Computed values

As2 Cd2 Sr1 (space group P-3m1, #164) was studied in DFT-PBEsol, where its polycrystalline shear modulus in the Voigt-Reuss-Hill approximation equals 30.83 GPa, its polycrystalline Young's modulus (Hill) equals 77.67 GPa, its single-crystal elastic constant C11 equals 106.9 GPa, its single-crystal elastic constant C12 equals 35.00 GPa and its single-crystal elastic constant C13 equals 29.89 GPa.
Within PET-OMAD-S (machine-learned potential), Rh2 Sr1 (space group Fd-3m, #227) is found to have a polycrystalline shear modulus in the Voigt-Reuss-Hill approximation of 43.88 GPa, a polycrystalline Young's modulus (Hill) of 117.9 GPa, a single-crystal elastic constant C11 of 176.3 GPa, a single-crystal elastic constant C12 of 100.4 GPa, a single-crystal elastic constant C44 of 48.37 GPa and a Hill-averaged Poisson ratio of 0.344.
Within PET-OMAD-S (machine-learned potential), B3 BeTe (at 2 gigapascals) is found to have a polycrystalline shear modulus in the Voigt-Reuss-Hill approximation of 39.75 GPa, a polycrystalline Young's modulus (Hill) of 99.43 GPa, a single-crystal elastic constant C11 of 103.2 GPa, a single-crystal elastic constant C12 of 48.08 GPa, a single-crystal elastic constant C44 of 50.79 GPa and a Hill-averaged Poisson ratio of 0.251. Measurements on BeTe (F-43m) find a C11 of 89 GPa (film, Raman frequencies of folded acoustic phonons).
Within DFT-PBEsol, wurtzite SiGe is found to have a polycrystalline shear modulus in the Voigt-Reuss-Hill approximation of 57.37 GPa, a polycrystalline Young's modulus (Hill) of 139.4 GPa, a single-crystal elastic constant C11 of 168.0 GPa, a single-crystal elastic constant C12 of 45.55 GPa and a single-crystal elastic constant C13 of 28.77 GPa.